DFT results

According to WC, a (001) slab of titanium disilicide (about 7 Å thick) has an average DOS within approximately ±0.2 eV of the Fermi level of 0.457 states/eV per atom.
At the revPBE level, platinum monogermanide [P63/mmc, hexagonal] (on the lattice of PtSn) shows an average DOS within approximately ±0.2 eV of the Fermi level of 0.531 states/eV per atom and an average v_F of 6.809 10⁵ m/s.
At the r2SCAN meta-GGA level, AgAl3 [Cmmm, orthorhombic] shows an average DOS within approximately ±0.2 eV of the Fermi level of 0.336 states/eV per atom.
At the DFT (PBE) level, B2 AgMg shows an average DOS within approximately ±0.2 eV of the Fermi level of 0.286 states/eV per atom, an average v_F of 12.87 10⁵ m/s, a free-carrier plasma energy averaged over all directions of 8.511 eV and a direction-averaged ρλ of 9.127 10⁻¹⁶ Ω m².
According to DFT (PBEsol), L12 Pt3Sn [Pm-3m] has an average DOS within approximately ±0.2 eV of the Fermi level of 0.309 states/eV per atom, an average v_F of 3.111 10⁵ m/s, a shear modulus (VRH average) of 69.36 GPa, a VRH-averaged elastic modulus E of 189.2 GPa, a c11 of 307.1 GPa and a c12 of 193.5 GPa.
According to DFT (PBE), kotulskite (PdTe) [P63/mmc] has an average DOS within approximately ±0.2 eV of the Fermi level of 0.532 states/eV per atom and an average v_F of 5.599 10⁵ m/s.
At the r2SCAN meta-GGA level, Al2C2Hf3W [P3m1, trigonal] shows an average DOS within approximately ±0.2 eV of the Fermi level of 0.280 states/eV per atom, a shear modulus (VRH average) of 121.4 GPa, a VRH-averaged elastic modulus E of 291.6 GPa, a c11 of 320.4 GPa, a c12 of 77.02 GPa and a c13 of 91.89 GPa.
At the PW91 level, MoNTi [P3m1, trigonal] (on the lattice of TiMoC) shows an average DOS within approximately ±0.2 eV of the Fermi level of 0.442 states/eV per atom and an average v_F of 4.761 10⁵ m/s.
According to r2SCAN meta-GGA, rock-salt TiN [Fm-3m] (at 2.5 GPa) has an average DOS within approximately ±0.2 eV of the Fermi level of 0.406 states/eV per atom and an average v_F of 7.326 10⁵ m/s.
According to r2SCAN meta-GGA, AlNbCN [P3m1] has an average DOS within approximately ±0.2 eV of the Fermi level of 0.605 states/eV per atom, an average v_F of 2.285 10⁵ m/s, a free-carrier plasma energy averaged over all directions of 3.070 eV, a bare in-plane plasma frequency ω_p,ab of 3.315 eV, a Drude plasma energy ħω_p along the c axis of 2.512 eV and a direction-averaged ρλ of 13.21 10⁻¹⁶ Ω m².
At the WC level, Hf2N3V [P-3m1, trigonal] (on the lattice of Hf2ZrN3) shows an average DOS within approximately ±0.2 eV of the Fermi level of 0.533 states/eV per atom.
At the DFT (PBEsol) level, Br6FeMg2 [Fm-3m, cubic] shows an average DOS within approximately ±0.2 eV of the Fermi level of 0.500 states/eV per atom, a spin polarization around the Fermi energy of -78.79 % and a maximum site-projected spin moment of 0.562 μ_B.
According to PW91, a two-dimensional structure of ordered NbSe0.5Te1.5 (+1.6% uniaxial strain along a shortest lattice vector) has an average DOS within approximately ±0.2 eV of the Fermi level of 0.840 states/eV per atom.
At the DFT (PBE) level, AlB2-type vanadium diboride (+1.5% uniaxial strain along [11-20]) shows an average DOS within approximately ±0.2 eV of the Fermi level of 0.395 states/eV per atom and an average v_F of 4.989 10⁵ m/s.
According to DFT (PBE), D022 titanium trialuminide (+2% uniaxial strain along [110], other dimensions held) has an average DOS within approximately ±0.2 eV of the Fermi level of 0.472 states/eV per atom, an average v_F of 4.376 10⁵ m/s, an energy difference ΔE with respect to the unstrained lattice of 4.555 meV/atom and a σ (uniaxial, tension positive) of 4.866 GPa.
According to revPBE, fluorite-type copper dialuminide has an average DOS within approximately ±0.2 eV of the Fermi level of 0.276 states/eV per atom and an average v_F of 11.43 10⁵ m/s.
At the DFT-LDA level, a sheet of TiSSe [P3m1] (4 layers) shows an average DOS within approximately ±0.2 eV of the Fermi level of 0.258 states/eV per atom.
According to SCAN, B2 AgSc [Pm-3m, cubic] has an average DOS within approximately ±0.2 eV of the Fermi level of 0.667 states/eV per atom, an average v_F of 5.678 10⁵ m/s, a c11 of 138.1 GPa, a c12 of 79.96 GPa and a c44 of 57.22 GPa.
According to optB88-vdW, BCHf2 [R-3m, rhombohedral] has an average DOS within approximately ±0.2 eV of the Fermi level of 0.399 states/eV per atom and an average v_F of 5.792 10⁵ m/s.
According to r2SCAN meta-GGA, CsCl-type CuY has an average DOS within approximately ±0.2 eV of the Fermi level of 0.559 states/eV per atom, an average v_F of 6.176 10⁵ m/s, a free-carrier plasma energy averaged over all directions of 5.339 eV and a direction-averaged ρλ of 11.31 10⁻¹⁶ Ω m².
At the rVV10 level, GePdPt [I-4m2, tetragonal] shows an average DOS within approximately ±0.2 eV of the Fermi level of 0.294 states/eV per atom and an average v_F of 9.266 10⁵ m/s.
According to SCAN, As2GaTl [P4/mmm, tetragonal] (remark: doubtful: it relaxed to a cell whose proportions differ from the given one's by over 8%) has an average DOS within approximately ±0.2 eV of the Fermi level of 0.374 states/eV per atom and an average v_F of 8.748 10⁵ m/s.
At the r2SCAN meta-GGA level, Mo3NbN4 [P4/mmm] (on the lattice of Ti3NbN4) shows an average DOS within approximately ±0.2 eV of the Fermi level of 0.630 states/eV per atom.
At the PBE+SOC level, Hf [Fm-3m] shows an average DOS within approximately ±0.2 eV of the Fermi level of 1.514 states/eV per atom.
At the optB88-vdW level, B2 YAu [Pm-3m] shows an average DOS within approximately ±0.2 eV of the Fermi level of 0.604 states/eV per atom and an average v_F of 6.069 10⁵ m/s.
At the DFT (PBEsol) level, AlRu2W [Fm-3m, cubic] shows an average DOS within approximately ±0.2 eV of the Fermi level of 0.980 states/eV per atom, an average v_F of 2.584 10⁵ m/s, a shear modulus (VRH average) of 57.95 GPa, a VRH-averaged elastic modulus E of 162.6 GPa, a c11 of 299.4 GPa and a c12 of 267.5 GPa.
According to DFT (PBE), AlCoRhTi [P4mm, tetragonal] has an average DOS within approximately ±0.2 eV of the Fermi level of 0.653 states/eV per atom and an average v_F of 2.660 10⁵ m/s.
At the r2SCAN meta-GGA level, rock-salt LaSe [Fm-3m] (+0.5% biaxial strain in the (001) plane) shows an average DOS within approximately ±0.2 eV of the Fermi level of 0.572 states/eV per atom, an average v_F of 7.179 10⁵ m/s, a free-carrier plasma energy averaged over all directions of 5.628 eV, a bare in-plane plasma frequency ω_p,ab of 5.596 eV, a Drude plasma energy ħω_p along the c axis of 5.691 eV and a direction-averaged ρλ of 11.86 10⁻¹⁶ Ω m².
At the DFT (PBEsol) level, VMoN2 [Imm2] shows an average DOS within approximately ±0.2 eV of the Fermi level of 0.463 states/eV per atom, an average v_F of 4.120 10⁵ m/s, a shear modulus (VRH average) of 244.7 GPa, a VRH-averaged elastic modulus E of 602.1 GPa, a free-carrier plasma energy averaged over all directions of 4.992 eV and a direction-averaged ρλ of 8.700 10⁻¹⁶ Ω m².
At the SCAN level, NbCo2Al [P4/mmm] shows an average DOS within approximately ±0.2 eV of the Fermi level of 0.646 states/eV per atom and an average v_F of 4.316 10⁵ m/s.
Experimentally, unstrained ZrAl3 (I4/mmm) has a Young's modulus of 200 GPa (295 K, Berkovich nanoindentation). According to r2SCAN meta-GGA, ZrAl3 [Pm-3m] (on the lattice of ZrIr3) has an average DOS within approximately ±0.2 eV of the Fermi level of 0.388 states/eV per atom, an average v_F of 7.859 10⁵ m/s, a shear modulus (VRH average) of 102.0 GPa, a VRH-averaged elastic modulus E of 252.4 GPa, a c11 of 271.9 GPa and a c12 of 104.3 GPa.
At the DFT-LDA level, AgIr2Ti [P4/mmm, tetragonal] shows an average DOS within approximately ±0.2 eV of the Fermi level of 0.763 states/eV per atom and an average v_F of 3.179 10⁵ m/s.